Calculated properties

Crystal; Space group; System; Functional; Remark; Result; experimental value
Ba3MoO6; P1; -; HSE06; -; calculated band gap 3.6 eV; -
C12H18BrN4O3Re; P-1; -; r²SCAN+rVV10; -; "electrons per atom (filled shells, N 2p) 3.5; band centre from the valence band top (filled shells, N 2p) -5.38 eV; electrons per atom (filled shells, H 1s) 0.6; band centre from the valence band top (filled shells, H 1s) -5.39 eV; electrons per atom (filled shells, Re 5d) 5.8; band centre from the valence band top (filled shells, Re 5d) -2.03 eV"; -
MnCo4Al5; P4/mmm; (001) surface; r²SCAN; -; surface energy 1.9 J/m²; -
K3Ru2O6; R3; -; r²SCAN shifted to the HSE06 gap; -; "refractive index at long wavelengths 2.46; electronic permittivity 6.06; birefringence at long wavelengths 1.273; birefringence at 589 nm 0.629; onset of direct absorption at 1 per μm 1.73 eV; calculated onset above band gap 0.02 eV"; -
PdRuF5; P-1; -; r²SCAN; -; formation energy -1.6 eV per atom; -
BiAlO3; P21/m; -; r²SCAN; -; bulk modulus 78 GPa; -
Zn2P2S6; C2/m; (110) surface, ending in S over Zn, S, S and P; r²SCAN+rVV10; -; surface energy 0.3 J/m²; -
CuPd(110) on MgO(110) (rock salt structure); -; -; r²SCAN+rVV10; this method failed a lab check: a work of adhesion's change between two substrates; "work of separation 2.03 J/m²; work of adhesion (at most twice the metal's surface energy) 2.03 J/m²; contact angle 88 degrees"; -
HgIrBr6; C2/m; -; r²SCAN+rVV10; -; states at the Fermi level 0.33 per eV per atom; -
ordered Ba0.25Ca0.75Se; P63/mmc; T = 300 K; r²SCAN+rVV10; -; "lattice thermal conductivity within one 100 nm grain (a) 3.9 W/(m K); lattice thermal conductivity within one 100 nm grain (b) 3.9 W/(m K); lattice thermal conductivity within one 100 nm grain (c) 2.7 W/(m K)"; -
La6IrO12; R-3; +0.8% axial strain in the [0001] direction; r²SCAN; -; lowest optical phonon at the zone centre (negative if imaginary) 84.32 cm⁻¹; -
Sr3O(CO4); I4/mcm; N on O's site, site 16l at 0.12 0.62 0.33, in the growth that favours it most; r²SCAN with HSE06 band edges; -; formation energy with Fermi level in mid gap 1.43 eV; -
Rh14IrPt; Amm2; -; r²SCAN; -; states at the Fermi level 1.37 per eV per atom; -
ordered LaNi2Sn0.5Ge1.5; P-4m2; -; r²SCAN; -; "plasma frequency 4.31 eV; rms Fermi velocity 4.34 ×10⁵ m/s; resistivity times mean free path 12.2 ×10⁻¹⁶ Ω m²; lowest plasma frequency 3.43 eV; highest plasma frequency 4.68 eV; resistivity times mean free path along best axis 10.2 ×10⁻¹⁶ Ω m²"; -
Fe2Ti2O7; C2/m; -; r²SCAN+U; -; net magnetic moment 0.0 μB per atom; -
B6N3As2Sb; Cm; -; PET-MAD-S 1.6 (machine-learned potential); without LO-TO splitting; highest zone-center phonon frequency 1079 cm⁻¹; -
La8NiRh5; I-4; -; r²SCAN; -; "states at the Fermi level per eV per atom of its element (La 5d) 0.66; states at the Fermi level per eV per atom of its element (La 4f) 0.065; states at the Fermi level per eV per atom of its element (Ni 3d) 0.20; states at the Fermi level per eV per atom of its element (Rh 4d) 0.18"; -
Cu3AsSe3S; Cm; -; r²SCAN; -; "share of the positive part of the expansion at 300 K that modes with a negative Grüneisen parameter cancel, by r2SCAN 8 %; mean linear thermal expansion at 300 K in the full quasi-harmonic approximation by r2SCAN 12.9 10⁻⁶/K; adiabatic warming under pressure at 300 K by r2SCAN 5.63 K/GPa"; -
BaAlBO3F2; P63/m; at 12 GPa; RS-DDH; -; calculated smallest direct gap 10.66 eV; BaAlBO3F2 (P-62c) at ambient pressure: optical gap 7.52 eV (UV absorption edge)
TiZnGa2; P4/mmm; -; optB86b-vdW; -; volume 15 Å³ per atom; -
V6IrPt; Pm-3; -; r²SCAN; -; states at the Fermi level 0.99 per eV per atom; -
Pt5CuZn4; P4/mmm; -; r²SCAN; -; "shear modulus 68.2 GPa; Young's modulus 184 GPa; Poisson ratio 0.35; density 15.4 g/cm³; hydrostatic bulk modulus 200 GPa; universal anisotropy index 1.2"; -
AgCuZnSiTe4; I-4; -; r²SCAN; -; volume 28 Å³ per atom; -
SrRuO3; P63mc; at 20 GPa; r²SCAN; -; calculated band gap 0.0 eV; SrRuO3 (Pnma) at ambient pressure: band gap 0 eV (a metal, no gap)